Q: What does r2SCAN+rVV10 give for the Ti-terminated pentatitanium trisilicide (10−11)–cerium(001) interface?
A: The reversible work per unit area to separate the interface into two free surfaces is 2.91 J m-2, the adhesion work (no more than twice the surface energy of the metal) is 2.91 J m-2, the wetting angle θ is 7 ° and the vertical distance across the interface is 1.91 Å.

Q: What does r2SCAN give for intermetallic NdPt4In (F-43m)?
A: The average partial charge on neodymium by Bader partitioning is 1.70 e, the average partial charge on platinum by Bader partitioning is -0.60 e and the average partial charge on indium by Bader partitioning is 0.68 e.

Q: What does r2SCAN give for Ni9CuAl2 (P4/mmm) (remark: metallic, and in good metals electrons carry most of the heat)?
A: The ratio of bulk to shear moduli (K/G) is 2.16, the v_l is 6.32 km/s, the transverse speed of sound is 3.38 km/s, the average sound velocity is 3.77 km/s, the Debye temperature (Θ_D) is 507 K and the minimum lattice thermal conductivity is 1.5 W m-1 K-1.

Task: estimate the r2SCAN result for Cu2FeGeS4 (I-42m).
Answer: Curie–Weiss temperature -80 K

Task: estimate the r2SCAN+rVV10 with HSE06 band edges result for orthorhombic arsenic pentoxide (100) covered by hexagonal tungsten carbide (10-10) (remark: this method failed a lab check: a barrier's change between two metals on one substrate).
Answer: n-type barrier height 0.167 eV and p-type barrier height 3.62 eV

Task: estimate the r2SCAN+rVV10 result for strontium calcium tin bromide (SrCa2SnBr8) (P2/m).
Answer: per-atom electron population of the occupied Sn(5s) states 2.0, occupied Sn 5s band center relative to the valence band maximum -4.85 eV, per-atom electron population of the occupied Sn(5p) states 1.4, per-atom electron population of the occupied Br(4p) states 5.7 and occupied Br 4p band center relative to the valence band maximum -2.19 eV

Q: What does r2SCAN+U give for CuZnGe2O6 (C2/c)?
A: The per-atom electron population of the occupied Cu(3d) states is 9.2, the occupied Cu 3d band center relative to the valence band maximum is -3.27 eV, the per-atom electron population of the occupied Zn(3d) states is 9.9, the occupied Zn 3d band center relative to the valence band maximum is -4.37 eV, the per-atom electron population of the occupied Ge(4s) states is 0.5 and the occupied Ge 4s band center relative to the valence band maximum is -7.90 eV.

Q: What does r2SCAN with HSE06 band edges give for Nb on Hf's site in perovskite SrHfS3 (Pnma) (remark: further charges may be stable)?
A: The spectral width of the emission at room temperature (h⁺ capture, initial q = 0) is 0.32 eV.

Task: estimate the r2SCAN result for intermetallic La3Pd4Zn4 (Immm).
Answer: mean La Bader volume 21.8 Å3, mean Pd Bader volume 23.6 Å3 and mean Zn Bader volume 16.3 Å3

Task: estimate the r2SCAN result for intermetallic Co2Sn3 (P6_3/mmc).
Answer: mean imaginary dielectric constant ε₂ due to interband transitions at wavelengths of 800 to 2500 nm 36

Q: What does r2SCAN with the coupling to phonons give for yttrium zirconium nitride (Y4ZrN5) (C2/m) (spin-orbit: if heavy)?
A: The r2SCAN electronic specific heat coefficient γ, including any spin-orbit correction is 4.32 mJ/(mol K²).

Task: estimate the HSE06 + SOC result for holes in Sr2AuSb (Fm-3m).
Answer: Seebeck coefficient S at T = 600 K and doping concentration 1e+18 cm⁻³ 553 μV/K, Seebeck coefficient S at T = 600 K and doping concentration 1e+19 cm⁻³ 363 μV/K, Seebeck coefficient S at T = 600 K and doping concentration 1e+20 cm⁻³ 186 μV/K and Seebeck coefficient S at T = 600 K and doping concentration 1e+21 cm⁻³ 80 μV/K

Task: estimate the r2SCAN result for ordered Ga0.625Al0.375As (Cm) (at 2 gigapascals).
Answer: atomic volume 22 Å^3/atom

Q: What does r2SCAN give for NaRuO2F2 (P2_1/c)?
A: The distance to the convex hull is 0.0 meV atom⁻¹, the cohesion energy is 4.40 eV/atom and the ρ is 4.38 g/cm^3.

Task: estimate the a learned potential, quasi-harmonic to first order, on a structure that the potential relaxed and DFT didn't result for molybdenum platinum silicide (MoPt3Si4) (Pnma).
Answer: direction-averaged linear CTE at room temperature (MLIP) 7.4 ×10⁻⁶ K⁻¹, mean linear thermal expansion coefficient from 300 to 1000 K predicted by a machine-learning potential 8.0 ×10⁻⁶ K⁻¹, thermodynamic Grüneisen parameter at room temperature computed with a machine-learned interatomic potential 1.84, (∂P/∂T)_V at room temperature from a machine-learned interatomic potential 4.60 MPa/K, axial thermal expansivity along a at room temperature using a machine-learned force field 9.3 ×10⁻⁶ K⁻¹ and α_b (300 K, MLIP) 3.5 ×10⁻⁶ K⁻¹

Q: What does r2SCAN+U+rVV10 give for TlMnBr2F (P4/mmm)?
A: The electron effective mass m* is 0.26 m_e.

Task: estimate the r2SCAN result for PtSnO4 (I41md).
Answer: maximum polar-mode LO frequency ω_LO 752 1/cm

Q: What does PBEsol+DMFT give for intermetallic LaNiPtSn2 (P4/nmm)?
A: The highest long-lived on-site d-electron moment in the paramagnetic (PM) phase is 0.043 μB, the maximum instantaneous local moment of a d shell is 0.950 μB and the quasiparticle mass enhancement factor m*/m_b is 1.064.

Task: estimate the r2SCAN result for intermetallic SrLa3Al8 (P3m1) (remark: metallic, and in good metals electrons carry most of the heat).
Answer: electronic thermal conductivity from the Wiedemann–Franz law at room temperature 11 W m-1 K-1, ratio of bulk to shear moduli (K/G) 1.59, v_l 5.20 km/s, transverse speed of sound 3.04 km/s, average sound velocity 3.37 km/s, Debye temperature (Θ_D) 355 K and minimum lattice thermal conductivity 0.78 W m-1 K-1

Q: What does r2SCAN+rVV10 give for the (010) surface of CrB-type SrSi (Cmcm)?
A: The work function φ is 1.8 eV.

Task: estimate the r2SCAN result for Dy2NiSn6 (Cmmm) (remark: metallic, and in good metals electrons carry most of the heat).
Answer: ratio of bulk to shear moduli (K/G) 1.59, v_l 3.92 km/s, transverse speed of sound 2.29 km/s, average sound velocity 2.54 km/s, Debye temperature (Θ_D) 262 K and minimum lattice thermal conductivity 0.57 W m-1 K-1

Q: What does r2SCAN with HSE06 band edges give for an Er vacancy defect in tetragonal Er2Ge2O7 (in the growth environment that most promotes this defect)?
A: The formation energy with the Fermi level at midgap is 4.31 eV.

Q: What does r2SCAN give for intermetallic YCuZnIn (F-43m)?
A: The N(E_F) is 0.26 per eV per atom.

Task: estimate the r2SCAN result for calcium zinc arsenide (CaZn2As2) (P-3m1).
Answer: atomic volume 21 Å^3/atom
In the lab, it shows a volume of 21.03 Å³/atom (diffraction).